compound & symmetry & method & result & observed \\
\hline
Sc2Ni6P5 & I4/mmm & r²SCAN & energy above hull 15 meV/atom; cohesive energy 4.97 eV/atom; states at Fermi level 0.44 per eV per atom; unenhanced Sommerfeld coefficient 13.7 mJ/(mol K²); density 6.03 g/cm³ & - \\
BaSr(CO3)2 & C2/c & r²SCAN & vibrational entropy (50 K) 21 J/(mol K); vibrational entropy (100 K) 71 J/(mol K); vibrational entropy (200 K) 154 J/(mol K); vibrational entropy (298 K) 215 J/(mol K); vibrational entropy (600 K) 346 J/(mol K); vibrational entropy (1000 K) 459 J/(mol K) & - \\
orthorhombic PuFe$_2$AsN & Cmcm & r²SCAN & energy above hull 5 meV/atom; cohesive energy 4.76 eV/atom; states at Fermi level 0.74 per eV per atom; unenhanced Sommerfeld coefficient 8.75 mJ/(mol K²); density 10.24 g/cm³; formation energy with spin-orbit coupling -0.712 eV/atom & - \\
rhombohedral YNi$_2$In & R$\bar{3}$m & PBEsol+DMFT & electronic heat capacity coefficient γ 7.740 mJ/(mol K²) & - \\
rock-salt GaTe & - & PET-OMAD-S (machine-learned potential) & mean linear thermal expansion coefficient at 300 K 28.50 10⁻⁶/K; mean Grüneisen parameter at 300 K 2.872; heat capacity at constant pressure at 300 K 52.58 J/(mol K); entropy at 298.15 K 92.00 J/(mol K) & GaTe (C2/m): heat capacity = 49.4 J/(mol K) (298 K), standard entropy = 80.7 J/(mol K) (298 K, low-temperature calorimetry) \\
monoclinic Ag$_3$Au$_2$Zn$_4$ & C2/m & r²SCAN & energy above hull 13 meV/atom; cohesive energy 2.50 eV/atom; states at Fermi level 0.25 per eV per atom; unenhanced Sommerfeld coefficient 5.31 mJ/(mol K²); density 11.48 g/cm³; formation energy with spin-orbit coupling -0.133 eV/atom & - \\
orthorhombic KP$_4$N$_7$ & Pnma & r²SCAN & isochoric heat capacity (50 K) 20 J/(mol K); isochoric heat capacity (100 K) 56 J/(mol K); isochoric heat capacity (200 K) 121 J/(mol K); isochoric heat capacity (298 K) 169 J/(mol K); isochoric heat capacity (600 K) 246 J/(mol K); isochoric heat capacity (1000 K) 277 J/(mol K) & - \\
Sm2MnTiO6 & P21/c & r²SCAN+U & isochoric heat capacity (50 K) 33 J/(mol K); isochoric heat capacity (100 K) 85 J/(mol K); isochoric heat capacity (200 K) 162 J/(mol K); isochoric heat capacity (298 K) 200 J/(mol K); isochoric heat capacity (600 K) 235 J/(mol K); isochoric heat capacity (1000 K) 244 J/(mol K) & - \\